Calculations on zirconium disilicide (010) [Cmcm] covered by cobalt digermanide (110) [Cmce] with r²SCAN+rVV10 yield a work of separation of 3.37 J/m² and a shortest distance across of 2.16 Å.

With r²SCAN+rVV10, we obtain for monolayer PtTe2 on Ag(110) a unrelaxed work of separation of 0.961 J/m², a spacing of 2.50 Å, a work function of the contact of 4.18 eV and a change of vacuum level on adding the sheet of 0.314 eV.

Calculations on GaNiCuF6 [No. 163] with r²SCAN+U yield an energy above hull of 117 meV/atom and a density of 4.78 g/cm³.

With PET-OMat-S (machine-learned potential), we obtain for SnNiLa [No. 194] (remark: without LO-TO splitting) a highest zone-center phonon of 188 cm⁻¹.

With r²SCAN+U shifted to the HSE06 gap, we obtain for Co6OF11 [Amm2] a refractive index at long wavelengths of 1.68, an electronic permittivity of 2.83, a refractive index at 589 nm of 1.75, a birefringence at long wavelengths of 0.248, a birefringence at 589 nm of 0.364 and an onset of direct absorption at 1 per μm of 2.59 eV.

Calculations on an alpha-NaNH2(001) slab [No. 70] (Na-terminated, with 2 H beneath) with r2SCAN yield a filled surface states above valence top of 0.55 eV and a tensile surface stress averaged over directions of -0.1 N/m.

Calculations on VTiHf2O8 [No. 25] (at a pressure of 3 GPa) with r2SCAN yield a longest distance from Hf to its first shell of neighbours of 2.180 Å and a change in volume of -1.608 %.

With HSE06, we obtain for MgZnO2 [Cmmm] (+1% biaxial strain in the (001) plane) a calculated band gap of 3.74 eV. Measurements on MgZnO2 (alloy, P63mc) find a band gap of 4.5 eV (film).

With r2SCAN, we obtain for NiBaGe [No. 62] a superconducting gap of 0.15 meV, a gap spread of 100 %, a London penetration depth of 130 nm, a coherence length of 190 nm, a Sommerfeld coefficient with phonon enhancement of 8.1 mJ/(K² mol of formula units) and a states of both spins at Fermi level of 0.75 per eV per atom.

With r²SCAN+rVV10, we obtain for Al27.5Hf12.4O48.1N12 glass (remark: a learned potential made the glass) a harmonic heat capacity (500 K) of 0.547 J/(g K) and a harmonic heat capacity (600 K) of 0.573 J/(g K).

With r2SCAN, we obtain for Ti3C2 MXene [No. 194] a states at the Fermi level per eV per atom of its element (Ti 3d) of 0.41 and a states at the Fermi level per eV per atom of its element (C 2p) of 0.035.

Calculations on Heusler LiAg2Sn [Fm-3m] with r2SCAN yield a bulk modulus of 69 GPa.

Calculations on Zn on the La site in Zn3LaAs3 [No. 62] (in the growth environment that most promotes this defect) with r²SCAN with HSE06 band edges yield a formation energy with Fermi level in mid gap of 0.66 eV.

Calculations on gamma-PbGe4O9 with r2SCAN yield a mean Bader charge (Pb) of 1.55 e, a mean Bader charge (Ge) of 2.53 e and a mean Bader charge (O) of -1.30 e.

Calculations on an InMg2N(11-20) slab [No. 194] (4.8 Å slab) with PBEsol yield a density of states within about 0.2 eV of the Fermi level of 0.501 states/eV per atom.

With r2SCAN, we obtain for Au4MnSc [No. 123] a states at Fermi level with spin-orbit coupling of 0.36 per eV per atom.

With r²SCAN+D3(BJ), we obtain for TaLi3Se2Te2 [No. 35] (uniaxial [010] strain of +1.5%) a lowest optical phonon at the zone centre (negative if imaginary) of 38.87 cm⁻¹, a mean electronic relative permittivity of 3.844 and a long-wavelength refractive index (mean over directions) of 1.961.

Calculations on lanthanum hafnate (110) [Fd-3m] covered by magnesium(0001) [P6_3/mmc] with r²SCAN+rVV10 yield a shortest distance across of 2.02 Å and an interface dipole of 1.86 eV.

With r²SCAN+rVV10, we obtain for a MoSeS(0001) slab [No. 187] (Se-terminated, with Mo beneath and, on the other side, S-terminated, with Mo beneath) a mean surface energy of 0.20 J/m², a cleavage energy of 24.8 meV/Å² and a mean tensile surface stress averaged over directions of 0.0 N/m.

With r2SCAN, we obtain for RuWTa14 [No. 65] a width of hyperbolic range of 0.00 eV and a mean interband ε2 from 800 to 2500 nm of 38.

Calculations on Tm2MgSe4 [Fd-3m] (at 300 K) with r²SCAN+rVV10 yield a median free path (heat carriers) of 140 nm, a median speed (heat carriers) of 1.8 km/s and a median lifetime (heat carriers) of 45 ps.

With r2SCAN, we obtain for HgHo2O4 [No. 12] a hole mass (at 13° from the normal to the bc plane) of 2.2 m_e, a hole mass (at 13° from c) of 4.0 m_e and a hole mass (along b) of 4.4 m_e.

Calculations on Sn8IrCa4 [No. 25] with r2SCAN yield an absorption of a small sphere in water (400 to 700 nm) of 21 μm²/μm³ and an absorption of a small sphere in water (700 to 1350 nm) of 4.1 μm²/μm³.

With r2SCAN, we obtain for SrLi4As2 [No. 166] a hole mass (in the ab plane) of 0.42 m_e and a hole mass (along c) of 1.6 m_e.